## SrPb2S3 (Immm)
r²SCAN + SOC results
valence spin splitting: 0.00 meV
valence spin splitting coefficient α: 0.00 eV Å
conduction spin splitting: 0.00 meV
conduction spin splitting coefficient α: 0.00 eV Å

## NbRuSb half-Heusler
r2SCAN meta-GGA results
remark: signs depend on the cell's orientation
ions' part of the Pockels coefficient (r41): -1.15 pm/V

## Rb2SnI6 (Fm-3m)
HSE06 + SOC results
undoped Seebeck coefficient (300 K): -505 μV/K
undoped Seebeck coefficient (600 K): -272 μV/K
undoped Seebeck coefficient (900 K): -202 μV/K

## RbNa2P (R-3m)
BEEF-vdW results
lowest optical phonon at the zone centre (negative if imaginary): 50.53 cm⁻¹

## YO (R-3m)
r2SCAN meta-GGA results
bulk modulus: 113 GPa

## CoAlO3 (R-3)
r²SCAN+U results
vibrational free energy (50 K): 91 meV/atom
vibrational free energy (100 K): 90 meV/atom
vibrational free energy (200 K): 87 meV/atom
vibrational free energy (298 K): 79 meV/atom
vibrational free energy (600 K): 23 meV/atom
vibrational free energy (1000 K): -105 meV/atom

## ordered Mg0.2Zn0.8S(11-20) surface (P3m1), MgZn4S5-terminated, with MgZn4S5 beneath
r2SCAN meta-GGA results
calculated gap at face: 2.81 eV

## W (110)/MoN (10−10) (δ-MoN structure) interface
r²SCAN+rVV10 results
work of separation: 4.14 J/m²
work of adhesion (at most twice the metal's surface energy): 4.14 J/m²
contact angle: 87 degrees
spacing: 1.58 Å

## KAmSiSe4 (P21)
r²SCAN+rVV10 results
hole mass (along b): 0.93 m_e
hole mass (along a): 10 m_e

## LaAuSi2 (Cmcm)
r2SCAN meta-GGA results
field gradient Vzz (La): 3.31 ×10²¹ V/m²
field gradient's asymmetry (La): 0.30
quadrupole coupling size (La): 16.5 MHz
highest NQR line (La): 3.50 MHz

## SrIr4SnP2 (P4/mmm)
r2SCAN meta-GGA results
states at the Fermi level: 0.32 per eV per atom

## Sr2Ag3ZnGe4 (P-4m2)
r2SCAN meta-GGA results
plasma frequency: 4.73 eV
rms Fermi velocity: 7.41 ×10⁵ m/s
resistivity times mean free path: 16.8 ×10⁻¹⁶ Ω m²
lowest plasma frequency: 3.35 eV
highest plasma frequency: 5.28 eV
resistivity times mean free path along best axis: 13.5 ×10⁻¹⁶ Ω m²

## CaGe (Cmcm)
r2SCAN meta-GGA results
volume: 24.6 Å³ per atom

## Sr2NbMoO6 (C2/m)
r²SCAN+U results
energy above hull: 0.0 meV/atom
density: 5.82 g/cm³

## vacancy-ordered double perovskite Rb2SnBr6, electrons in the conduction band
HSE06 + SOC results
Seebeck coefficient at 900 K (doping 1e+18 per cm³): -498 μV/K
Seebeck coefficient at 900 K (doping 1e+19 per cm³): -303 μV/K
Seebeck coefficient at 900 K (doping 1e+20 per cm³): -130 μV/K

## MgSc2S4 (Pbam)
r2SCAN meta-GGA results
volume: 19.3 Å³ per atom
experiment: MgSc2S4 (Fd-3m): volume 21.43 Å³/atom (diffraction)

## Ba8Pd2As (P-1)
r²SCAN+rVV10 results
magnetisation: 0.015 T
spin polarisation at Fermi level: 18 %

## ordered HgTe0.2Se0.8 (I-4)
r²SCAN+rVV10 results
shear modulus: 13 GPa
Young's modulus: 35 GPa

## Nd2CoPtO6 (P21/c)
r²SCAN+U results
shear modulus: 56.6 GPa
Young's modulus: 154 GPa
Poisson ratio: 0.36
density: 8.62 g/cm³
hydrostatic bulk modulus: 180 GPa
universal anisotropy index: 0.44

## MnPtGe (P-6m2)
r2SCAN meta-GGA results
electrons per atom (filled shells, Mn 3d): 5.5
band centre from the Fermi level (filled shells, Mn 3d): -3.40 eV
electrons per atom (filled shells, Pt 5d): 9.0
band centre from the Fermi level (filled shells, Pt 5d): -4.20 eV
electrons per atom (filled shells, Ge 4s): 1.5
band centre from the Fermi level (filled shells, Ge 4s): -9.46 eV

## NbPO5 (C2/c), (10-2) surface
r2SCAN meta-GGA results
surface energy: 0.55 J/m²

## perovskite LaYO3, point defect Zr_La
r²SCAN with HSE06 band edges results
transition level above valence band (-2/-3): 5.43 eV
transition level below conduction band (-2/-3): 0.88 eV

## P4/mbm Nb3B2(100) on I41/amd HfSiO4(100)
r²SCAN+rVV10 results
remark: this method failed a lab check: work of separation
work of separation: 2.01 J/m²

## Zn2InPN4 (Pmn21), Zn 2p3/2 core level
HSE06 hybrid DFT results
binding energy from the valence band top: 1017.15 eV

## LiOsBr6 (R-3m), at 1 GPa
r2SCAN meta-GGA results
largest spin moment on one atom: 2.041 μB

## Ca2MnGa3 (P63/mmc)
r2SCAN meta-GGA results
electrons per atom (filled shells, Mn 3d): 5.5
band centre from the Fermi level (filled shells, Mn 3d): -3.07 eV
electrons per atom (filled shells, Ga 4s): 1.3
band centre from the Fermi level (filled shells, Ga 4s): -6.14 eV
electrons per atom (filled shells, Ga 4p): 2.8
band centre from the Fermi level (filled shells, Ga 4p): -2.46 eV

## TaPdP2 (Pnma)
r2SCAN meta-GGA results
calculated band gap with spin-orbit coupling: 0.00 eV

## Li4Al2Ti5Nb4O25 (Cmc21)
HSE06 hybrid DFT results
calculated band gap: 4.33 eV

## Sr6N2Po3 (I4/mmm)
r²SCAN+rVV10 results
mean Bader charge (Sr): 1.41 e
mean Bader charge (N): -1.99 e
mean Bader charge (Po): -1.48 e

## Cd2BeBr6 (C2/c)
r²SCAN+rVV10 results
volume: 29.5 Å³ per atom

## Cu2SiS3 (Imm2)
PET-OMat-S (machine-learned potential) results
lowest optical phonon at the zone centre (negative if imaginary): 73.60 cm⁻¹
mean lattice thermal conductivity at 300 K: 4.134 W/(m K)
mean lattice thermal conductivity at 300 K with a single isotope of each element: 4.153 W/(m K)
experiment: Cu2SiS3 (high-temperature modification): thermal conductivity 2.3 W/(m K) (sample with excess S)

## BaSeF6 (R-3m)
r2SCAN meta-GGA results
electron effective mass: 1.50 electron masses